crystal	space group	system	theory	average volume per atom [Å^3/atom]	expt.
Ce2 O4 Sr1	Pnma, #62	-	r2SCAN+U	16	-
Sr3NiN2O	P4/mmm	-0.75% biaxial strain in the (001) plane	CHGNet 0.3.0 (machine-learned potential)	18	-
Ag3Al5	C2/m	-	r²SCAN	16	-
Li1 Mg1 Pd1 Sn1	F-43m, #216	-	r²SCAN	17	volume = 16.54 Å³/atom (diffraction)
SrSn4Se5	Immm	-	PET-OMAD-S (machine-learned potential)	27	-
Ni3 Pt1 S6	R3, #146	-	GGA-PBEsol	15	-
Pd1 Si1 Sr2	Amm2, #38	-	r²SCAN	29	-
barium nickel fluoride	Cmc21, #36	-	RPBE	16	volume = 14.59 Å³/atom (296 K, diffraction)
Mo1 S1 Se3 W1	Pm, #6	-0.8% strain applied along the [010] axis	MACE-MPA-0+D3(BJ) (machine-learned potential)	20	-
MnPd5S	P4/mmm	-	r²SCAN	15	-
Ga2 In5 P1 Sb6	R3m, #160	biaxial ε_∥ = +1%, (0001) plane	GGA-PBEsol	32	-
Cd2 Ga2 Sn3	C2/c, #15	P-1 chemical order, 75% hetero-pairs	GGA-PBEsol	24	-